Computed values

When Fe4CoSi2 (iron cobalt silicide) (R-3m, #166) is calculated with DFT (PBEsol), the formation energy is -0.4 eV/atom. We ran PET-MAD-S 1.6 (machine-learned potential) on HfTiO4 (hafnium titanium oxide) (P-421m, #113) (-0.8% (001) biaxial strain) and found that its energy relative to the unstrained cell is 1.699 meV/atom and its mean in-plane stress, positive in tension is -3.006 GPa. We ran r2SCAN meta-GGA on the Hf-Rh-Zn compound Hf6Rh5Zn (Immm, #71) and found that its field gradient Vzz (Zn) is -0.46 ×10²¹ V/m², its field gradient's asymmetry (Zn) is 0.96, its quadrupole coupling size (Zn) is 1.34 MHz and its highest NQR line (Zn) is 0.358 MHz. We ran r2SCAN meta-GGA on Y3PdIn3Ge2 (yttrium palladium indium germanide) (P-62m, #189) and found that its elastic constant (C11) is 115 GPa, its elastic constant (C12) is 69.1 GPa, its elastic constant (C13) is 55.3 GPa, its elastic constant (C33) is 145 GPa and its elastic constant (C44) is 60.5 GPa. When ZrMo2C (P63/mmc) is calculated with r2SCAN meta-GGA, the volume is 15 Å³/atom. When Cu2Mg3(PO4)3 (C2/c) is calculated with HSE06 hybrid DFT, the sizes of the largest moments within atomic spheres (Cu) is 0.75 μB. When In3NAsSb (Cm, #8) is calculated with r2SCAN meta-GGA, the density of states within about 0.4 eV of the Fermi level is 0.107 states/eV per atom. We ran r2SCAN meta-GGA on the La-Pt-Ga compound La3Pt8Ga3 (C2/m, #12) and found that its absorption of a small sphere in water (400 to 700 nm) is 15 μm²/μm³ and its absorption of a small sphere in water (700 to 1350 nm) is 4.9 μm²/μm³. We ran r²SCAN+rVV10 with HSE06 band edges on tetragonal TaMoN(001) on trigonal SrMg2Sb2(10-11) (remark: this method failed a lab check: a barrier's change between two metals on one substrate) and found that its electron barrier is 0.297 eV and its hole barrier is 0.998 eV. We ran r²SCAN+U on MnVF5 (manganese vanadium fluoride) (C2/c, #15) and found that its site moments (Mn) is 4.20 μB and its site moments (V) is 1.55 μB. When In4GaAs5 (indium gallium arsenide) (R3m, #160) is calculated with HSE06 hybrid DFT, the calculated least direct gap is 0.35 eV and the calculated band gap with spin-orbit coupling is 0.23 eV. Experimentally, In0.8Ga0.2As (alloy, zinc blende, F-43m) has a band gap of 0.55 eV (film, 77 K, photoluminescence). When Rh2TiGa (P4/mmm) is calculated with DFT (PBEsol), the shear modulus is 65 GPa and the Young's modulus is 177 GPa.